Computed values

Within DFT (r2SCAN), ZrNiCu4 (F-43m) (remark: metallic, and in good metals electrons carry most of the heat) is found to have a Wiedemann–Franz electronic thermal conductivity at room temperature of 29 W/(m·K), a ratio of bulk to shear moduli (K/G) of 2.57, a longitudinal sound velocity of 5.40 km/s, a transverse acoustic velocity of 2.73 km/s, an average sound velocity of 3.06 km/s, a characteristic Debye temperature Θ of 388 K and a κ_min of 1.1 W/(m·K).
cubic Sc₆Al₂CN (Fm3̄m) was studied in DFT (r2SCAN) (remark: metallic, and in good metals electrons carry most of the heat), where its Wiedemann–Franz electronic thermal conductivity at room temperature equals 34 W/(m·K), its ratio of bulk to shear moduli (K/G) equals 1.20, its longitudinal sound velocity equals 8.45 km/s, its transverse acoustic velocity equals 5.31 km/s, its average sound velocity equals 5.85 km/s, its characteristic Debye temperature Θ equals 669 K and its κ_min equals 1.6 W/(m·K).
Within DFT (r2SCAN), orthorhombic YNiGe₃ (Cmmm) (remark: metallic, and in good metals electrons carry most of the heat) is found to have a Wiedemann–Franz electronic thermal conductivity at room temperature of 26 W/(m·K), a ratio of bulk to shear moduli (K/G) of 1.56, a longitudinal sound velocity of 5.39 km/s, a transverse acoustic velocity of 3.17 km/s, an average sound velocity of 3.51 km/s, a characteristic Debye temperature Θ of 400 K and a κ_min of 0.95 W/(m·K). When it is measured, the Debye temperature is 236 K (from the heat capacity, on a single crystal).
Within DFT (r2SCAN), AlB2-type scandium diboride (at 300 kelvin) (remark: metallic, and in good metals electrons carry most of the heat; the lattice part leaves out scattering by electrons, so may be too high) is found to have a Wiedemann–Franz electronic thermal conductivity at room temperature of 84 W/(m·K), a κ_L,a of 81 W/(m·K), a lattice thermal conductivity along the b axis of 81 W/(m·K) and a lattice part of the thermal conductivity along c of 66 W/(m·K).